DFT results

## Mg5ZnO6 (space group P-6m2), pressure: 2 GPa
PET-OMat-S (machine-learned potential) results
volume per atom: 11.3 Å3/atom

## Sr2Pt3Al4Si (space group P-4m2)
r2SCAN results
volume per atom: 19.7 Å3/atom

## MnRhIr3 (space group Cm)
r2SCAN results
volume per atom: 13.9 Å3/atom

## Ta4Mo3 (space group R-3m)
EAM (force field) results
volume per atom: 16.9 Å3/atom

## RbKGeSe2S (space group C2/m)
r²SCAN+rVV10 results
volume per atom: 30.8 Å3/atom

## Sr2SnBiO6 (space group Fm-3m)
MACE-MPA-0 (machine-learned potential) results
volume per atom: 15.4 Å3/atom

## Sr2La4Sn3O2 (space group I4/mmm)
r2SCAN results
volume per atom: 30.1 Å3/atom

## Dy2Cu(SO4)2(TeO3)2 (space group P-1)
r²SCAN+U results
volume per atom: 13.3 Å3/atom
expt.: volume 13.32 Å³/atom (100 K, diffraction)

## Cr3NiB6 (space group Amm2)
r2SCAN results
volume per atom: 8.0 Å3/atom

## Sr2Ge3O8 (space group C2/m)
r2SCAN results
volume per atom: 12.6 Å3/atom

## SrCa6 (space group R-3)
r2SCAN results
volume per atom: 45.0 Å3/atom

## caesium hexafluorohafnate (space group P-3m1)
PBEsol results
volume per atom: 19.3 Å3/atom
expt.: volume 19.65 Å³/atom (diffraction)

## Ti2AuC (space group P63/mmc)
r2SCAN results
volume per atom: 13.8 Å3/atom

## Hf2Zr2C2SeS (space group P-6m2), P-6m2 order with 37% unlike pairs
PET-OMat-S (machine-learned potential) results
volume per atom: 15.8 Å3/atom

## Y0.233Sr0.767Si (space group Cmcm), random alloy
r2SCAN results
volume per atom: 26.0 Å3/atom

## Ag2ZnSiS2Te2 (space group C2)
B3LYP results
volume per atom: 26.7 Å3/atom

## scandium(III) selenite (space group P6_3/m)
r²SCAN+rVV10 results
volume per atom: 15.2 Å3/atom
expt.: volume 15.68 Å³/atom (diffraction)

## CaPdGe (space group P-6m2)
r2SCAN results
volume per atom: 20.9 Å3/atom

## Hf2SiPTe2 (space group P-4m2)
rVV10 results
volume per atom: 23.1 Å3/atom

## HfZrPtSe6 (space group P3m1), -0.5% biaxial strain in the (0001) plane
r²SCAN+rVV10 results
volume per atom: 24.0 Å3/atom

## Sr2Ni12P7 (space group P-6)
r2SCAN results
volume per atom: 12.7 Å3/atom

## CdNiO2 (space group Fd-3m)
r²SCAN+U results
volume per atom: 11.0 Å3/atom

## Rb2AgF5 (space group P4/mmm)
r2SCAN results
volume per atom: 19.5 Å3/atom

## Zr3In2Ga (space group P4/mmm)
r2SCAN results
volume per atom: 20.9 Å3/atom

## zinc-blende InP (space group F-43m)
AFQMC results
volume per atom: 25.3 Å3/atom
expt.: volume 25.27 Å³/atom (diffraction)

## Ca4Ag2ZnGa (space group R-3m)
r2SCAN results
volume per atom: 24.7 Å3/atom

## Mg2Ni3Sb (space group R-3m)
r2SCAN results
volume per atom: 14.9 Å3/atom

## CsRbCdSn (space group P2_1/m)
r2SCAN results
volume per atom: 44.3 Å3/atom

## PbCrO4 (space group P21/c)
HSE06+D3 results
remark: D3 may have made this false
volume per atom: 14.4 Å3/atom
expt.: volume 14.67 Å³/atom (diffraction)

## Mg2AuGaSe4 (space group I-42m), pressure: 8 GPa
PBEsol results
volume per atom: 22.4 Å3/atom

## LiZn5N4 (space group P-42m)
r2SCAN results
volume per atom: 11.3 Å3/atom

## Ti8Mo2NiPt (space group I4/mmm), (100) in-plane biaxial strain of +0.75%
PBEsol results
volume per atom: 15.4 Å3/atom